orthorhombic YbCmTe3 (Cmcm)
functional: r2SCAN+rVV10
volume per atom: 31.9 Å3/atom

hexagonal Al3Pd2Hf3 (P-62m)
functional: HSE06
volume per atom: 18.3 Å3/atom

monoclinic ordered CuGaSe0.5S1.5 (C2)
functional: r2SCAN
volume per atom: 19.3 Å3/atom

orthorhombic NbSeO4 (Pnma)
functional: r2SCAN+rVV10
volume per atom: 14.1 Å3/atom

ScCu4In (F-43m)
functional: HSE03
volume per atom: 14.8 Å3/atom

trigonal Ti3Hf2RbC4O2 (P-3m1)
functional: r2SCAN
volume per atom: 12.1 Å3/atom

monoclinic RuNaH2Cl8 (C2/m)
functional: r2SCAN+rVV10
volume per atom: 22.4 Å3/atom

InWO (P-3)
functional: r2SCAN+rVV10
volume per atom: 16.6 Å3/atom

Mn2CoSn (F-43m), at 15 GPa
functional: LDA
volume per atom: 11.7 Å3/atom

rhombohedral IrCaF6 (R-3)
functional: r2SCAN
volume per atom: 14.9 Å3/atom

orthorhombic ordered FeGa0.5Al0.5 (Pmmm)
functional: r2SCAN
volume per atom: 13.0 Å3/atom

orthorhombic In5Rh6Cr (Cmmm)
functional: r2SCAN
volume per atom: 16.1 Å3/atom

orthorhombic NiZr3Ge2Si2 (Pmm2), at a pressure of 5 GPa
functional: r2SCAN
volume per atom: 16.6 Å3/atom

monoclinic cupric selenite (P21/m)
functional: r2SCAN+rVV10
volume per atom: 13.7 Å3/atom
experimental value: CuSeO3 (P-1): volume = 13.20 Å³/atom (diffraction)

cubic Co2Pu (Fd-3m)
functional: mBEEF
remark: doubtful
volume per atom: 14.6 Å3/atom
experimental value: volume = 14.55 Å³/atom (diffraction)

tetragonal ordered CdTe0.5S0.5 (I-42d)
functional: r2SCAN+rVV10
volume per atom: 29.4 Å3/atom

trigonal ZnMn2As2 (P-3m1)
functional: AM05
volume per atom: 16.7 Å3/atom
experimental value: volume = 19.13 Å³/atom (diffraction)

hexagonal AlMoB4 (P6/mmm)
functional: HSE12s
volume per atom: 8.5 Å3/atom

monoclinic ordered Hg0.25Zn0.75S0.25Se0.75 (Cm)
functional: Stillinger-Weber (force field)
volume per atom: 23.3 Å3/atom

monoclinic VSi2O6 (C2/c)
functional: r2SCAN+U
volume per atom: 11.4 Å3/atom

NbRuN2 (Pmc21)
functional: r2SCAN+D3(BJ)+SOC
volume per atom: 11.7 Å3/atom

tetragonal ordered Cs0.25K0.75H (I4/mmm)
functional: PET-OMat-S+D3(BJ) (machine-learned potential)
volume per atom: 24.6 Å3/atom

orthorhombic Al3CuRh2Pt2 (Pmmm), 1/1 superlattice
functional: MACE-MPA-0 (machine-learned potential)
volume per atom: 13.9 Å3/atom

Ni2SSe2 (R-3m), at 1.5 GPa
functional: rev-vdW-DF2
volume per atom: 15.7 Å3/atom